DFT results

When a 4H-SiC channel with an a-Si0.6Zr0.4O1.71N0.19 dielectric is calculated with r2SCAN with hybrid band edges (remark: a learned potential made the glass), the valence-band edge of 4H-SiC above that of Si0.6Zr0.4O1.71N0.19 is 2.049 eV. We ran r2SCAN on LaZnGa2Al [I-4m2, no. 119] and found that its average interband dielectric loss factor ε″ over the 800–2500 nm band is 37. We ran r2SCAN + SOC on IrAsSe [Pca21, no. 29] and found that its S_undoped(900 K) with DOS scattering is -696 μV K⁻¹. When Nb4Co3Ir [I4/mmm] is calculated with MACE-MPA-0 (machine-learned potential), the Hill shear modulus is 60.98 GPa, the Young's modulus (Voigt–Reuss–Hill average) is 166.4 GPa, the largest normal-mode wavenumber at the simulation cell's Brillouin-zone center is 237.4 cm⁻¹, the energy of mixing ΔE_mix (reference states: NbIr and NbCo, both in space group P4/mmm) is 9.763 meV per atom, the ν_VRH is 0.365 and the longitudinal wave speed cL in a polycrystal is 5.242 km/s. When Y2PdSn [P21/m, no. 11] is calculated with r2SCAN, the C46 is -1.3 GPa. We ran PET-OMAD-S (machine-learned potential) on Cd2PbSe2S2 [Fmm2, no. 42] and found that its lowest ω_opt(Γ) (< 0 if imaginary) is 52.02 cm⁻¹. When 1T-hafnium disulfide (under uniaxial strain of +1% in the [1-100] direction) is calculated with rev-vdW-DF2, the energy relative to the unstrained structure is 0.854 meV per atom and the σ (uniaxial, tension positive) is 1.335 GPa. We ran r2SCAN on Sn(AsO4)F [Pnma, no. 62] and found that its max. phonon frequency is 985 cm⁻¹, its frequency of the uppermost LO branch as q → 0 is 985 cm⁻¹, its average phonon frequency ⟨ω⟩ is 389 cm⁻¹, its Debye temperature ΘD based on the mean phonon frequency ⟨ω⟩ is 747 K, its largest frequency gap in the phonon band structure is 274 cm⁻¹ and its phonon zero-point energy EZP is 72.4 meV per atom. When Ca2LaNi4In2 [C2/m] is calculated with r2SCAN, the interband imaginary permittivity ε″ at 0.5 eV is 79, the interband imaginary permittivity ε″ at 0.75 eV is 39, the interband imaginary permittivity ε″ at 1 eV is 23, the interband imaginary permittivity ε″ at 1.25 eV is 18, the interband imaginary permittivity ε″ at 1.5 eV is 17 and the interband imaginary permittivity ε″ at 2 eV is 16. When mercury sulfide [Pnma, no. 62] (temperature: 600, bands: hse06, carriers: electrons, doping: 19) is calculated with AMSET without the carriers' screening of phonons (r2SCAN's bands fitted to HSE06's, with spin-orbit coupling), the electron mobility at 600 K (AMSET) is 12 cm2/V·s, the AMSET electron mobility along the second-best axis at 600 K is 13 cm2/V·s, the relative contribution of polar optical phonons to electron scattering in the pure crystal at 600 K is 94 %, the Fröhlich scattering rate for electrons in the pristine material at 600 K is 303.0 per ps, the μe (n = 10¹⁹ cm⁻³, 600 K, AMSET) is 11 cm2/V·s and the n-type electrical conductivity from AMSET at a carrier density of 10¹⁹ cm⁻³ and T = 600 K is 18 S/cm. We ran r2SCAN on Ti2Ni2Pt2ZnAl [P-4m2] and found that its enthalpy of formation is -0.74 eV/atom. When hole transport in Y3TaO7 [C2221, no. 20] is calculated with HSE06 + SOC, the Seebeck coefficient (1e+18 cm⁻³ doping, 900 K) is 753 μV K⁻¹, the Seebeck coefficient (1e+19 cm⁻³ doping, 900 K) is 555 μV K⁻¹, the Seebeck coefficient (1e+20 cm⁻³ doping, 900 K) is 358 μV K⁻¹ and the Seebeck coefficient (1e+21 cm⁻³ doping, 900 K) is 176 μV K⁻¹. Measurements on BaSnO3 (Pm-3m) find a smallest direct gap of 3.57 eV (cubic perovskite, single crystal, 300 K, STEM-EELS). When cubic perovskite barium stannate (at the r2SCAN geometry) is calculated with QSGW with the vertex, the calculated direct band gap is 4.12 eV. We ran r2SCAN on NiBeP [F-43m, no. 216] and found that its electrical resistivity of a square nanowire 8 nm wide at 300 K (r2SCAN) is 27.5 μΩ-cm. We ran r2SCAN+rVV10 on YSnTe [P4/nmm, no. 129] and found that its interband imaginary permittivity ε″ at 0.5 eV is 22, its interband imaginary permittivity ε″ at 0.75 eV is 15, its interband imaginary permittivity ε″ at 1 eV is 8.3, its interband imaginary permittivity ε″ at 1.25 eV is 10, its interband imaginary permittivity ε″ at 1.5 eV is 12 and its interband imaginary permittivity ε″ at 2 eV is 5.2. When HfPt2Se6 [C2/m, no. 12] is calculated with HSEsol, the calculated lowest direct bandgap is 1.535 eV. When Cl on O's site in MgSeO4 [Cmcm] (site 8f at 0 0.24 0.04, in equilibrium with the phases into which the crystal would decompose) is calculated with r2SCAN with HSE06 band edges, the defect formation energy E^f for a mid-gap Fermi level is 3.45 eV. We ran r2SCAN+U on CoSbO4 [Cmmm] and found that its crystal density is 6.68 g/cm³ and its formation energy E_f calculated with spin–orbit coupling (SOC) is -1.409 eV/atom. We ran r2SCAN with HSE06 band edges on a Mg dopant on a Sc site in orthorhombic scandium molybdate and found that its 300 K emission peak width (FWHM) for capture of a CBM electron by the 0 charge state is 0.68 eV. We ran r2SCAN on CdRuF6 [R-3, no. 148] and found that its ⟨V_Bader⟩(Cd) is 14.3 Å3, its ⟨V_Bader⟩(Ru) is 10.5 Å3 and its ⟨V_Bader⟩(F) is 14.5 Å3. We ran r2SCAN+rVV10 on a film of FePt(101) on Na(110) and found that its W_sep is 1.55 J/m², its minimum atom–atom distance between film and substrate is 2.84 Å and its contact potential difference Φ(FePt) − Φ(Na) is 1.95 eV. When bismuth copper oxysulfide [P4/nmm, no. 129] is calculated with r2SCAN, the mh* (ab plane) is 0.86 m_e and the hole effective mass along the c axis is 3.2 m_e. When Ni3In4 [C2/m, no. 12] is calculated with r2SCAN, the volume per atom is 17.9 Å³ per atom. We ran r2SCAN on the (110) surface of MgCdSi2As4 [I-4] (ending in As over CdSi, from the bulk band edges) and found that its surface EA is 3.82 eV.